DFT results

| Crystal | Symmetry | System | Method | Remark | Result | observed |
|---|---|---|---|---|---|---|
| VCr3Al2C2 (10-11) | P3m1, trigonal | terminated by V over C and, on the other side, terminated by Al over Cr and C | r2SCAN | - | surface energy averaged over both terminations 2.20 J/m2; half the trace of the mean surface stress tensor (tensile positive) 1.3 N/m | - |
| Ba4Nb2TeO12 | R3m, rhombohedral | - | r²SCAN shifted to the HSE06 gap | - | direct absorption edge (α = 1 μm⁻¹) 4.60 eV; calculated absorption edge offset above E_g 0.16 eV; direct absorption edge (α = 10 μm⁻¹) 5.23 eV; 589 nm absorption coefficient due to k-conserving transitions 0.00 per μm; η_max of an ideal 0.5 μm thick solar cell (direct transitions only) 0.0 % | - |
| Ag2Au3 | I4/mmm, tetragonal | - | r2SCAN | - | a-axis resistivity at room temperature 2.8 μΩ-cm; resistivity parallel to c at room temperature 4.2 μΩ-cm | - |
| Ca4Sn2N | I41/amd, tetragonal | - | r2SCAN | - | unscreened plasma energy of the conduction electrons 1.92 eV; lowest of the three principal unscreened plasma energies 1.77 eV; energy of the lowest plasmon mode 11.70 eV; solar absorptance of an opaque sample 58 %; visible light transmittance of a 10 nm film 28 %; spectral width of the indefinite-permittivity range 0.00 eV | - |
| Pt7Ag2 (0001) | P-31m, trigonal | 20.7 Å thick | r2SCAN | - | average distance from each atom to its closest neighbor 2.757 Å; separation of the film's two opposite outermost atomic planes 18.59 Å; smallest interatomic separation 2.715 Å | - |
| Ca3Ni2Cu2Sb4 | P-3m1, trigonal | - | r2SCAN | - | Ni–Sb nearest-neighbor distance 2.47 Å; Cu–Sb nearest-neighbor distance 2.50 Å; Ca–Sb nearest-neighbor distance 3.21 Å | - |
| Pr4CoSn8 | Pmm2 | - | PBEsol+DMFT at 600 K with a fixed double counting | 4f levels left out | DMFT magnetic-ion character of the band-edge states (lesser of the two edge values, 0 if there is no gap or a broad band defines it) 0.00 % | - |
| hexagonal chromium disilicide | - | -3.6% [0001] uniaxial strain | r2SCAN | - | softest optical mode frequency at q = 0 (negative if unstable) 208.3 1/cm; mean phonon thermal conductivity κ_ph at a temperature of 300 K 28.29 W/mK; κ_ph(300 K) perpendicular to the c axis 22.45 W/mK; lattice thermal conductivity in the c direction at room temperature 39.97 W/mK; mean κ_lat of the monoisotopic crystal at room temperature 29.73 W/mK | unstrained CrSi2 (P6222): thermal conductivity 10.6 W/(m K) (293 K), thermal conductivity 10.5 W/(m K) (single crystal, in the basal plane, 300 K, less the electrons' part), thermal conductivity 14.5 W/(m K) (single crystal, along c, 300 K, less the electrons' part) |